Calculated properties

When Ba2NpF8 [C2/m] is calculated with r2SCAN+U, the magnetisation is 0.20 T.
When monoclinic Ag<sub>4</sub>Al<sub>2</sub>Ga [Pm] is calculated with r2SCAN meta-GGA, the energy of formation is 0.0 eV per atom.
We ran TASK on orthorhombic ScGaAl<sub>3</sub>N<sub>5</sub> [Imm2] and found that its calculated smallest direct gap is 3.695 eV.
We ran r2SCAN meta-GGA on hexagonal Ca<sub>2</sub>Mg<sub>2</sub>NiAs<sub>3</sub> [P6<sub>3</sub>/mmc] and found that its field gradient Vzz (Ca) is -0.57 ×10²¹ V/m², its field gradient's asymmetry (Ca) is 0.00, its quadrupole coupling size (Ca) is 0.566 MHz, its highest NQR line (Ca) is 0.121 MHz, its field gradient Vzz (Mg) is 0.57 ×10²¹ V/m² and its field gradient's asymmetry (Mg) is 0.00.
When orthorhombic CdPb<sub>4</sub>S<sub>2</sub>Se<sub>3</sub> [Imm2] is calculated with PET-MAD-S 1.6 (machine-learned potential), the energy of formation is -0.5 eV per atom.
We ran r2SCAN meta-GGA on cubic tricopper arsenide (Cu<sub>3</sub>As) [I-43d] and found that its shear modulus is 42.0 GPa, its Young's modulus is 112 GPa, its Poisson ratio is 0.33, its density is 8.04 g/cm³, its hydrostatic bulk modulus is 113 GPa and its universal anisotropy index is 0.17. When it is measured, the density is 8 g/cm³ (cubic).
When wurtzite boron phosphide (biaxially strained by +1% in the (10-10) plane) is calculated with TM, the volume is 12 Å³ per atom. When unstrained BP (F-43m) is measured, the volume is 11.68 Å³/atom (diffraction).
When hexagonal CaNiAg<sub>4</sub> [P-6m2] is calculated with DFT (PBEsol), the energy of formation is -0.1 eV per atom.
When a Mg substitutional on Cu in rhombohedral CuSbS<sub>3</sub> [R-3] (at the chemical potential limit most favorable to the defect) is calculated with r2SCAN+rVV10 with HSE06 band edges, the formation energy with Fermi level in mid gap is 0.21 eV.
When hexagonal Nb<sub>3</sub>N [P-6m2] (keeping the Re<sub>3</sub>N lattice) is calculated with r2SCAN meta-GGA, the lowest optical phonon at the zone centre (negative if imaginary) is -154.9 cm⁻¹.
When orthorhombic TiMo [Pmmn] is calculated with r2SCAN meta-GGA, the states at the Fermi level per eV per atom of its element (Ti 3d) is 1.02 and the states at the Fermi level per eV per atom of its element (Mo 4d) is 0.56.
We ran HSE06 with spin–orbit coupling on electrons in Sr2SnSbP [P21/m] and found that its highest power factor over relaxation time (300 K) is 10 ×10¹⁰ W/(m K² s), its highest power factor over relaxation time (600 K) is 27 ×10¹⁰ W/(m K² s) and its highest power factor over relaxation time (900 K) is 42 ×10¹⁰ W/(m K² s).
When rutile tin dioxide [P4<sub>2</sub>/mnm] is calculated with r2SCAN, with a core hole, the mean O 1s binding energy with a core hole is 528.53 eV and the range of the O 1s binding energies over the sites is 0.00 eV.
We ran r2SCAN meta-GGA on hexagonal LaNiPdGa [P-6m2] and found that its resistivity times mean free path along worst axis is 17.2 ×10⁻¹⁶ Ω m².
When Cs2MnTe2 [Ibam] is calculated with r2SCAN+rVV10, the highest phonon frequency is 197 cm-1, the highest longitudinal phonon frequency at gamma is 197 cm-1, the mean phonon frequency is 85 cm-1, the Debye temperature of the mean phonon frequency is 163 K, the widest phonon gap is 28 cm-1 and the zero point energy is 15.8 meV/atom.
When monoclinic Hf<sub>3</sub>Ni<sub>2</sub>Rh<sub>2</sub>As<sub>4</sub> [Pm] is calculated with r2SCAN meta-GGA, the mean Bader basin volume (Hf) is 13.3 Å³, the mean Bader basin volume (Ni) is 12.8 Å³, the mean Bader basin volume (Rh) is 18.3 Å³ and the mean Bader basin volume (As) is 19.9 Å³.
When β-LaYbS<sub>3</sub> is calculated with r2SCAN meta-GGA, the sizes of spin moments (with spin-orbit coupling, Yb) is 0.65 μB.
We ran r2SCAN meta-GGA on La2Pd2Cu3 [C2/m] and found that its shear modulus is 23.1 GPa, its Young's modulus is 62.8 GPa, its Poisson ratio is 0.36, its density is 8.03 g/cm³, its hydrostatic bulk modulus is 68.9 GPa and its universal anisotropy index is 1.3.
When Hf2BiP [R3m] is calculated with r2SCAN meta-GGA, the mean interband ε2 from 800 to 2500 nm is 39.
We ran r2SCAN+rVV10 on monoclinic Y<sub>6</sub>Ge<sub>2</sub>AsSe<sub>3</sub> [C2/m] and found that its interband ε2 (0.5 eV) is 0.86, its interband ε2 (0.75 eV) is 1.2, its interband ε2 (1 eV) is 2.8, its interband ε2 (1.25 eV) is 6.8, its interband ε2 (1.5 eV) is 9.6 and its interband ε2 (2 eV) is 8.8.
We ran r2SCAN+U+rVV10 on trigonal CuMn<sub>2</sub>O<sub>6</sub> [P-31m] and found that its net moment is 0.0 μB per atom.
We ran r2SCAN meta-GGA on tetragonal Zr<sub>5</sub>PdZn<sub>4</sub> [P4/mmm] and found that its log moment slope with log volume is 3.62 and its hydrostatic bulk modulus is 118 GPa.
We ran RS-DDH on Sb substituting for Nb in Ca2Nb2O7 [Fd-3m] (1 in 8) and found that its calculated widest gap near the Fermi level is 3.388 eV and its calculated gap between filled and empty levels is 3.388 eV. As measured, undoped Ca2Nb2O7 (phase not stated) has a band gap of 4.3 eV (powder).
We ran MACE-MPA-0 (machine-learned potential) on Gd2Si2O7 [C2/m] (+1.5% biaxial strain in the (100) plane) and found that its energy relative to the unstrained cell is 3.647 meV/atom and its mean in-plane stress, positive in tension is 2.818 GPa.